DFT results

compound & symmetry & method & result & experimental value \\
\hline
HfCo6Si4 & P-6m2 & DFT-r2SCAN & energy above hull 9 meV/atom; cohesive energy 5.36 eV/atom; states at Fermi level 0.39 per eV per atom; unenhanced Sommerfeld coefficient 10.1 mJ/(mol K²); density 8.36 g/cm³; formation energy with spin-orbit coupling -0.503 eV/atom & - \\
VMnGa & I4mm & PBEsol+DMFT & electronic heat capacity coefficient γ 14.148 mJ/(mol K²) & - \\
Sr2IrAu3Sn4 & P-4m2 & DFT-r2SCAN & energy above hull 72 meV/atom; cohesive energy 3.93 eV/atom; states at Fermi level 0.49 per eV per atom; unenhanced Sommerfeld coefficient 11.5 mJ/(mol K²); density 9.73 g/cm³; formation energy with spin-orbit coupling -0.532 eV/atom & - \\
MnRh14Ir & No. 123 & DFT-r2SCAN & energy above hull 6 meV/atom; cohesive energy 5.47 eV/atom; states at Fermi level 1.08 per eV per atom; unenhanced Sommerfeld coefficient 40.5 mJ/(mol K²); density 12.74 g/cm³; formation energy with spin-orbit coupling -0.066 eV/atom & - \\
InSnBi & No. 160 & r2SCAN+rVV10 & energy above hull 111 meV/atom; cohesive energy 2.80 eV/atom; states at Fermi level 0.44 per eV per atom; unenhanced Sommerfeld coefficient 3.12 mJ/(mol K²); density 7.95 g/cm³; formation energy with spin-orbit coupling 0.087 eV/atom & - \\
Nb2Fe3Ga & P63/mmc & DFT-r2SCAN & energy above hull 7 meV/atom; cohesive energy 5.14 eV/atom; states at Fermi level 0.98 per eV per atom; unenhanced Sommerfeld coefficient 13.86 mJ/(mol K²); density 8.43 g/cm³ & - \\
Rh2CoAs & No. 139 & PBEsol+DMFT & electronic heat capacity coefficient γ 59.24 mJ/(mol K²) & - \\
C40 WAl2 & - & DFT-r2SCAN & energy above hull 162 meV/atom; cohesive energy 5.07 eV/atom; states at Fermi level 0.73 per eV per atom; unenhanced Sommerfeld coefficient 5.13 mJ/(mol K²); density 8.67 g/cm³; formation energy with spin-orbit coupling -0.020 eV/atom & - \\
NiPt8Au2 & C2/m & DFT-r2SCAN & energy above hull 40 meV/atom; cohesive energy 5.18 eV/atom; states at Fermi level 0.94 per eV per atom; unenhanced Sommerfeld coefficient 24.3 mJ/(mol K²); density 19.75 g/cm³; formation energy with spin-orbit coupling 0.005 eV/atom & - \\
La2Ir4ZnGe3 & P-4m2 & r2SCAN, harmonic, at constant volume & harmonic heat capacity at 298 K by r2SCAN 239 J/(mol K) & - \\
Mg2CuZn & Cmcm & DFT-r2SCAN & energy above hull 23 meV/atom; cohesive energy 2.33 eV/atom; states at Fermi level 0.23 per eV per atom; unenhanced Sommerfeld coefficient 2.20 mJ/(mol K²); density 4.46 g/cm³ & - \\
Sc2Si & No. 189 & DFT-r2SCAN & energy above hull 34 meV/atom; cohesive energy 4.93 eV/atom; states at Fermi level 0.50 per eV per atom; unenhanced Sommerfeld coefficient 3.51 mJ/(mol K²); density 3.21 g/cm³ & - \\
Pt2Al3 & P-3m1 & DFT-r2SCAN & energy above hull 0.0 meV/atom; cohesive energy 5.51 eV/atom; states at Fermi level 0.17 per eV per atom; unenhanced Sommerfeld coefficient 1.95 mJ/(mol K²); density 9.82 g/cm³; formation energy with spin-orbit coupling -1.064 eV/atom & formation enthalpy = -475 kJ/mol (quoted from the de Boer and Pretorius compilations); Pt2Al3 (phase not stated): density = 9.862 g/cm³ (phase stable below 1794 K, X-ray) \\
Ca3Ir2As3 & Cmcm & DFT-r2SCAN & energy above hull 66 meV/atom; cohesive energy 4.57 eV/atom; states at Fermi level 0.46 per eV per atom; unenhanced Sommerfeld coefficient 8.72 mJ/(mol K²); density 7.29 g/cm³; formation energy with spin-orbit coupling -0.927 eV/atom & - \\
CaAl2O(BO3)2 & No. 167 & DFT-r2SCAN & vibrational entropy (50 K) 10 J/(mol K); vibrational entropy (100 K) 42 J/(mol K); vibrational entropy (200 K) 113 J/(mol K); vibrational entropy (298 K) 176 J/(mol K); vibrational entropy (600 K) 330 J/(mol K); vibrational entropy (1000 K) 466 J/(mol K) & - \\
Lu3HfN4 & No. 221 & r2SCAN, harmonic & ratio of the lowest phonon gap's upper edge to its lower (1 if there is no gap) by r2SCAN 1.46; zero-point energy by r2SCAN 57.1 meV per atom; vibrational entropy at 298 K by r2SCAN 181.6 J/(mol K) & - \\
FeAu5 & No. 12 & DFT-r2SCAN & energy above hull 56 meV/atom; cohesive energy 3.57 eV/atom; states at Fermi level 0.41 per eV per atom; unenhanced Sommerfeld coefficient 5.76 mJ/(mol K²); density 17.02 g/cm³; formation energy with spin-orbit coupling 0.047 eV/atom & - \\
La8P3Se4F & R-3m & r2SCAN+rVV10 & energy above hull 73 meV/atom; cohesive energy 5.70 eV/atom; states at Fermi level 0.48 per eV per atom; unenhanced Sommerfeld coefficient 18.1 mJ/(mol K²); density 5.94 g/cm³ & - \\
Ca2BrClF2 & P4mm & r2SCAN+rVV10 & vibrational entropy (50 K) 13.2 J/(mol K); vibrational entropy (100 K) 51.0 J/(mol K); vibrational entropy (200 K) 122.4 J/(mol K); vibrational entropy (298 K) 174.6 J/(mol K); vibrational entropy (600 K) 273.6 J/(mol K); vibrational entropy (1000 K) 349.2 J/(mol K) & - \\
LaPtCu4 & No. 187 & DFT-r2SCAN & energy above hull 46 meV/atom; cohesive energy 4.58 eV/atom; states at Fermi level 0.43 per eV per atom; unenhanced Sommerfeld coefficient 6.06 mJ/(mol K²); density 10.04 g/cm³; formation energy with spin-orbit coupling -0.372 eV/atom & - \\
TiZr2 & P6/mmm & PBEsol+DMFT & electronic heat capacity coefficient γ 9.894 mJ/(mol K²) & - \\
MgFe4P12 & Im-3 & DFT-r2SCAN & energy above hull 99 meV/atom; cohesive energy 3.92 eV/atom; states at Fermi level 0.37 per eV per atom; unenhanced Sommerfeld coefficient 14.8 mJ/(mol K²); density 4.40 g/cm³ & - \\
Mn3As & No. 63 & DFT-r2SCAN & energy above hull 0.0 meV/atom; cohesive energy 3.41 eV/atom; states at Fermi level 0.57 per eV per atom; unenhanced Sommerfeld coefficient 5.36 mJ/(mol K²); density 6.51 g/cm³ & - \\
NbWPt2 & No. 47 & PBEsol+DMFT & electronic heat capacity coefficient γ 8.192 mJ/(mol K²) & - \\
C8H6O6Pb & No. 2 & r2SCAN+rVV10 & isochoric heat capacity (50 K) 50 J/(mol K); isochoric heat capacity (100 K) 105 J/(mol K); isochoric heat capacity (200 K) 176 J/(mol K); isochoric heat capacity (298 K) 233 J/(mol K); isochoric heat capacity (600 K) 357 J/(mol K); isochoric heat capacity (1000 K) 430 J/(mol K) & - \\
Mg2HgTe3 & No. 9 & r2SCAN+rVV10 & isochoric heat capacity (50 K) 68.4 J/(mol K); isochoric heat capacity (100 K) 106.8 J/(mol K); isochoric heat capacity (200 K) 135.0 J/(mol K); isochoric heat capacity (298 K) 142.8 J/(mol K); isochoric heat capacity (600 K) 147.6 J/(mol K); isochoric heat capacity (1000 K) 148.8 J/(mol K) & - \\
Ta4CuC & No. 8 & PET-MAD, harmonic, at constant volume, on a structure that the potential relaxed and DFT didn't & harmonic heat capacity at 298 K by a learned potential 132.0 J/(mol K) & - \\
MnNi4Al3 & No. 229 & r2SCAN, quasi-harmonic to first order, at constant pressure, with the electrons' part, if any & heat capacity at constant pressure at 300 K by r2SCAN 185.6 J/(mol K) & - \\
VSiGe & No. 151 & PBEsol+DMFT & electronic heat capacity coefficient γ 7.221 mJ/(mol K²) & - \\
Mg3IrO6 & No. 148 & r2SCAN, quasi-harmonic to first order, at constant pressure, with the electrons' part, if any & heat capacity at constant pressure at 300 K by r2SCAN 190 J/(mol K) & - \\
Ti3N2 & No. 71 & a learned potential, harmonic, on a structure that the potential relaxed and DFT didn't & ratio of the lowest phonon gap's upper edge to its lower (1 if there is no gap) by a learned potential 1.44; zero-point energy by a learned potential 73.6 meV per atom; vibrational entropy at 298 K by a learned potential 77.0 J/(mol K) & - \\
TaFeCo2 & No. 123 & DFT-r2SCAN & energy above hull 181 meV/atom; cohesive energy 5.55 eV/atom; states at Fermi level 0.62 per eV per atom; unenhanced Sommerfeld coefficient 5.80 mJ/(mol K²); density 12.08 g/cm³; formation energy with spin-orbit coupling -0.039 eV/atom & - \\